DFT results

According to r²SCAN, the Zr-Mn-Ga compound Zr3Mn2Ga6 (Pmmn, #59) has a cell volume per atom of 17.0 Å3/atom. Measurements on CuSO4 (Pnma) find a volume of 11.36 Å³/atom (diffraction). According to r²SCAN+rVV10, CuSO4 (P21/m) has a cell volume per atom of 12.2 Å3/atom. At the r²SCAN level, the La-Mn-Ru compound LaMnRu (Imma, #74) shows a cell volume per atom of 20.1 Å3/atom. According to r²SCAN, the Cr-Ni-Rh compound CrNi6Rh2 (C2/m, #12) has a cell volume per atom of 11.6 Å3/atom. According to r²SCAN, the Sr-La-Ga compound SrLaGa2 (Amm2, #38) has a cell volume per atom of 29.4 Å3/atom. According to r²SCAN+rVV10, rubidium lithium aluminum chloride (Rb2LiAlCl6) (Fm-3m, #225) has a cell volume per atom of 23.4 Å3/atom. At the r²SCAN0 level, yttrium scandium oxide (Y3ScO6) (R-3, #148) shows a cell volume per atom of 13.9 Å3/atom. At the TM level, HfNb6C2N5 (Imm2) shows a cell volume per atom of 11.0 Å3/atom. According to HSE06+D3, Bi2CoSnO6 (P21/c) has a cell volume per atom of 12.4 Å3/atom. According to HSE06, Rb2CuAgHfTe4 (C222) (at 4 GPa) has a cell volume per atom of 29.8 Å3/atom. According to r²SCANh, TlGaO2 (Ima2) has a cell volume per atom of 15.6 Å3/atom. According to GGA-PBEsol, AuAsS2 (P-1, #2) has a cell volume per atom of 23.3 Å3/atom.